First-principles data

crystal	symmetry	case	functional	result	observed
Au3AgSc2	P4mm	-	r2SCAN meta-GGA	unscreened plasma energy of free electrons 4.25 eV; least unscreened plasma energy over polarisations 3.47 eV; lowest plasmon 11.29 eV; sunlight absorbed by an opaque piece 51 %; daylight through a 10 nm film 22 %; width of hyperbolic range 0.00 eV	-
CuCeSe2	P2_1/c	-	r2SCAN meta-GGA	site moments (Ce) 1.00 μB	-
CoFe6	I4/mmm	(110) slab, 5.9 Å thick	r2SCAN meta-GGA	work function 4.91 eV	-
C20H16	P-1	-	r2SCAN+rVV10	energy above hull 277 meV/atom; cohesive energy 5.19 eV/atom; density 1.33 g/cm³	-
tetragonal hafnium oxide	-	-	BEEF-vdW	calculated smallest direct gap 4.848 eV	HfO2 (monoclinic, P21/c): smallest direct gap = 5.61 eV (powder, 300 K, diffuse reflectance)
U3CdNa4N8	R-3m	Cd-on-Na antisite, lattice site 3a (0 0 0), host decomposition products as atomic reservoirs	r2SCAN with HSE06 band edges	formation energy with Fermi level in mid gap 0.87 eV	-
Au2La2Sr	P4/mbm	-	r2SCAN meta-GGA	mean Bader charge (Sr) 0.93 e; mean Bader charge (La) 1.29 e; mean Bader charge (Au) -1.76 e	-
L-Ta3LiO8	-	(10-1) slab, O termination above 2 O and O, from the bulk band edges	r2SCAN meta-GGA	surface ionization energy 9.19 eV	-
Ca2ZrO4	Pbam	Nb on Zr's site	r2SCAN with HSE06 band edges	unpaired electrons (charge +1) 0.00; unpaired electrons (charge 0) 1	-
AgLiF2	R-3m	-	r2SCAN meta-GGA	density 5.35 g/cm³; energy above competing phases 28 meV/atom; cohesive energy 3.69 eV/atom	-
Pt2Ta3Ti3	Pmm2	-	r2SCAN meta-GGA	electrons per atom (filled shells, Ti 3d) 2.9; band centre from the Fermi level (filled shells, Ti 3d) -1.51 eV; electrons per atom (filled shells, Ta 5d) 4.1; band centre from the Fermi level (filled shells, Ta 5d) -2.26 eV; electrons per atom (filled shells, Pt 5d) 8.7; band centre from the Fermi level (filled shells, Pt 5d) -4.39 eV	-
titanium	Ibam	-	r2SCAN meta-GGA	mean Bader charge (Ti) 0.00 e	-